- rhombohedral V7Ta6 (space group R-3m, #166): r2SCAN distance to the convex hull 20 meV atom⁻¹, cohesive energy per atom 6.28 eV atom⁻¹, DOS at the Fermi level 1.06 per eV per atom, Sommerfeld constant without mass enhancement 32.6 mJ/(mol K²), mass per unit volume 11.83 g/cm³, ΔE_f with SOC -0.098 eV atom⁻¹
- orthorhombic Zn2Pr (space group Imma, #74): r2SCAN distance to the convex hull 0.0 meV atom⁻¹, DOS at the Fermi level 0.82 per eV per atom, Sommerfeld constant without mass enhancement 5.79 mJ/(mol K²), mass per unit volume 6.99 g/cm³
- tetragonal CuRu5Ta2B2 (space group P4/mbm, #127): r2SCAN distance to the convex hull 27 meV atom⁻¹, cohesive energy per atom 6.78 eV atom⁻¹, DOS at the Fermi level 0.62 per eV per atom, Sommerfeld constant without mass enhancement 14.7 mJ/(mol K²), mass per unit volume 12.57 g/cm³, ΔE_f with SOC -0.410 eV atom⁻¹
- monoclinic Ga2NiSc8 (space group C2/m, #12): r2SCAN distance to the convex hull 86 meV atom⁻¹, cohesive energy per atom 4.20 eV atom⁻¹, DOS at the Fermi level 0.81 per eV per atom, Sommerfeld constant without mass enhancement 21.1 mJ/(mol K²), mass per unit volume 4.01 g/cm³
- orthorhombic RhNi2P (space group Cmcm, #63): r2SCAN distance to the convex hull 49 meV atom⁻¹, cohesive energy per atom 5.02 eV atom⁻¹, DOS at the Fermi level 0.64 per eV per atom, Sommerfeld constant without mass enhancement 6.04 mJ/(mol K²), mass per unit volume 9.06 g/cm³
- tetragonal Co5Fe3 (space group I4mm, #107): r2SCAN distance to the convex hull 58 meV atom⁻¹, cohesive energy per atom 4.81 eV atom⁻¹, DOS at the Fermi level 0.72 per eV per atom, Sommerfeld constant without mass enhancement 13.52 mJ/(mol K²), mass per unit volume 8.50 g/cm³
- orthorhombic Zn4Ca3 (space group Immm, #71): r2SCAN distance to the convex hull 17 meV atom⁻¹, cohesive energy per atom 2.00 eV atom⁻¹, DOS at the Fermi level 0.78 per eV per atom, Sommerfeld constant without mass enhancement 12.95 mJ/(mol K²), mass per unit volume 3.73 g/cm³
- monoclinic CsNiC2O6 (space group C2/c, #15): r2SCAN+U distance to the convex hull 105 meV atom⁻¹, DOS at the Fermi level 0.33 per eV per atom, Sommerfeld constant without mass enhancement 7.9 mJ/(mol K²), mass per unit volume 3.81 g/cm³
- orthorhombic Ir4WV3 (space group Pmmm, #47): r2SCAN distance to the convex hull 50 meV atom⁻¹, cohesive energy per atom 6.79 eV atom⁻¹, DOS at the Fermi level 0.85 per eV per atom, Sommerfeld constant without mass enhancement 16.16 mJ/(mol K²), mass per unit volume 16.38 g/cm³, ΔE_f with SOC -0.477 eV atom⁻¹
- monoclinic Rh2MgCa8 (space group C2/m, #12): r2SCAN distance to the convex hull 48 meV atom⁻¹, cohesive energy per atom 2.86 eV atom⁻¹, DOS at the Fermi level 0.65 per eV per atom, Sommerfeld constant without mass enhancement 16.9 mJ/(mol K²), mass per unit volume 2.63 g/cm³
- hexagonal AgMg5 (space group P-62m, #189): r2SCAN distance to the convex hull 29 meV atom⁻¹, cohesive energy per atom 1.97 eV atom⁻¹, DOS at the Fermi level 0.26 per eV per atom, Sommerfeld constant without mass enhancement 3.72 mJ/(mol K²), mass per unit volume 3.08 g/cm³
- monoclinic ZnRhCa2 (space group P21/m, #11): r2SCAN distance to the convex hull 0.0 meV atom⁻¹, cohesive energy per atom 3.19 eV atom⁻¹, DOS at the Fermi level 0.36 per eV per atom, Sommerfeld constant without mass enhancement 3.40 mJ/(mol K²), mass per unit volume 4.31 g/cm³
- LaCu2Ag2 (space group I4/mmm): r2SCAN distance to the convex hull 70 meV atom⁻¹, cohesive energy per atom 3.62 eV atom⁻¹, DOS at the Fermi level 0.44 per eV per atom, Sommerfeld constant without mass enhancement 5.15 mJ/(mol K²), mass per unit volume 8.28 g/cm³
- In2U3Se6 (space group C2/m): r2SCAN+rVV10 distance to the convex hull 95 meV atom⁻¹, cohesive energy per atom 4.80 eV atom⁻¹, DOS at the Fermi level 0.44 per eV per atom, Sommerfeld constant without mass enhancement 11.4 mJ/(mol K²), mass per unit volume 6.86 g/cm³, ΔE_f with SOC -1.188 eV atom⁻¹
- Sr3Ag2Bi4 (space group C2/m): r2SCAN+rVV10 distance to the convex hull 72 meV atom⁻¹, cohesive energy per atom 3.13 eV atom⁻¹, DOS at the Fermi level 0.09 per eV per atom, Sommerfeld constant without mass enhancement 1.89 mJ/(mol K²), mass per unit volume 7.80 g/cm³, ΔE_f with SOC -0.639 eV atom⁻¹
- tetragonal Cu2Ge (space group I4/mmm, #139): r2SCAN distance to the convex hull 116 meV atom⁻¹, cohesive energy per atom 3.77 eV atom⁻¹, DOS at the Fermi level 0.29 per eV per atom, Sommerfeld constant without mass enhancement 2.04 mJ/(mol K²), mass per unit volume 8.39 g/cm³
- Fr2CdZn3F12 (space group R-3m): r2SCAN distance to the convex hull 0.0 meV atom⁻¹, DOS at the Fermi level 0.23 per eV per atom, Sommerfeld constant without mass enhancement 9.7 mJ/(mol K²), mass per unit volume 5.57 g/cm³, ΔE_f with SOC -2.428 eV atom⁻¹
- tetragonal Al2Pd2Mg (space group P4/mbm, #127): r2SCAN distance to the convex hull 35 meV atom⁻¹, cohesive energy per atom 4.16 eV atom⁻¹, DOS at the Fermi level 0.21 per eV per atom, Sommerfeld constant without mass enhancement 2.50 mJ/(mol K²), mass per unit volume 6.15 g/cm³
- orthorhombic SnZnAgZr (space group Pmmm, #47): r2SCAN distance to the convex hull 40 meV atom⁻¹, cohesive energy per atom 3.61 eV atom⁻¹, DOS at the Fermi level 0.33 per eV per atom, Sommerfeld constant without mass enhancement 3.08 mJ/(mol K²), mass per unit volume 8.34 g/cm³, ΔE_f with SOC -0.285 eV atom⁻¹
- rhombohedral YLa (space group R-3m, #166): r2SCAN distance to the convex hull 33 meV atom⁻¹, cohesive energy per atom 3.99 eV atom⁻¹, DOS at the Fermi level 1.07 per eV per atom, Sommerfeld constant without mass enhancement 5.06 mJ/(mol K²), mass per unit volume 5.43 g/cm³
- orthorhombic Co6Mn6Y (space group Immm, #71): r2SCAN distance to the convex hull 119 meV atom⁻¹, cohesive energy per atom 4.07 eV atom⁻¹, DOS at the Fermi level 0.68 per eV per atom, Sommerfeld constant without mass enhancement 20.7 mJ/(mol K²), mass per unit volume 7.31 g/cm³
- orthorhombic GaFe6B2 (space group Immm, #71): r2SCAN distance to the convex hull 77 meV atom⁻¹, cohesive energy per atom 4.93 eV atom⁻¹, DOS at the Fermi level 0.47 per eV per atom, Sommerfeld constant without mass enhancement 9.99 mJ/(mol K²), mass per unit volume 7.58 g/cm³
- monoclinic In9Au11 (space group C2/m, #12): r2SCAN distance to the convex hull 44 meV atom⁻¹, cohesive energy per atom 3.17 eV atom⁻¹, DOS at the Fermi level 0.27 per eV per atom, Sommerfeld constant without mass enhancement 12.8 mJ/(mol K²), mass per unit volume 12.65 g/cm³, ΔE_f with SOC -0.213 eV atom⁻¹
- orthorhombic Co3La2Si5 (space group Ibam, #72): r2SCAN distance to the convex hull 40 meV atom⁻¹, cohesive energy per atom 5.16 eV atom⁻¹, DOS at the Fermi level 0.52 per eV per atom, Sommerfeld constant without mass enhancement 12.3 mJ/(mol K²), mass per unit volume 6.12 g/cm³
- monoclinic NiNb2Se4 (space group C2/m, #12): r2SCAN distance to the convex hull 67 meV atom⁻¹, cohesive energy per atom 4.77 eV atom⁻¹, DOS at the Fermi level 0.47 per eV per atom, Sommerfeld constant without mass enhancement 7.77 mJ/(mol K²), mass per unit volume 6.90 g/cm³
- orthorhombic Al4CuCa3 (space group Pmmn, #59): r2SCAN distance to the convex hull 50 meV atom⁻¹, cohesive energy per atom 3.34 eV atom⁻¹, DOS at the Fermi level 0.46 per eV per atom, Sommerfeld constant without mass enhancement 8.72 mJ/(mol K²), mass per unit volume 2.50 g/cm³
- tetragonal Ga11Ti5 (space group P4mm, #99): r2SCAN distance to the convex hull 38 meV atom⁻¹, cohesive energy per atom 3.84 eV atom⁻¹, DOS at the Fermi level 0.31 per eV per atom, Sommerfeld constant without mass enhancement 11.8 mJ/(mol K²), mass per unit volume 6.79 g/cm³
- tetragonal CrW2V (space group P4/mmm, #123): r2SCAN distance to the convex hull 86 meV atom⁻¹, cohesive energy per atom 6.01 eV atom⁻¹, DOS at the Fermi level 0.39 per eV per atom, Sommerfeld constant without mass enhancement 3.64 mJ/(mol K²), mass per unit volume 13.94 g/cm³, ΔE_f with SOC 0.023 eV atom⁻¹
- YSn3 (space group Amm2): r2SCAN distance to the convex hull 118 meV atom⁻¹, cohesive energy per atom 3.84 eV atom⁻¹, DOS at the Fermi level 0.45 per eV per atom, Sommerfeld constant without mass enhancement 4.20 mJ/(mol K²), mass per unit volume 6.84 g/cm³, ΔE_f with SOC -0.363 eV atom⁻¹ [experiment: YSn3 (Pm-3m): formation enthalpy -209.2 kJ/mol (calorimetry)]
- trigonal Ga6VY2 (space group P-3m1, #164): r2SCAN distance to the convex hull 99 meV atom⁻¹, cohesive energy per atom 3.85 eV atom⁻¹, DOS at the Fermi level 0.35 per eV per atom, Sommerfeld constant without mass enhancement 7.38 mJ/(mol K²), mass per unit volume 6.41 g/cm³
- orthorhombic Bi3ScBa (space group Pbcm, #57): r2SCAN+rVV10 distance to the convex hull 93 meV atom⁻¹, cohesive energy per atom 3.56 eV atom⁻¹, DOS at the Fermi level 0.51 per eV per atom, Sommerfeld constant without mass enhancement 6.05 mJ/(mol K²), mass per unit volume 7.99 g/cm³, ΔE_f with SOC -0.745 eV atom⁻¹
- trigonal GaRh3Hf2 (space group P-3m1, #164): r2SCAN distance to the convex hull 66 meV atom⁻¹, cohesive energy per atom 6.22 eV atom⁻¹, DOS at the Fermi level 0.81 per eV per atom, Sommerfeld constant without mass enhancement 11.52 mJ/(mol K²), mass per unit volume 12.67 g/cm³, ΔE_f with SOC -0.907 eV atom⁻¹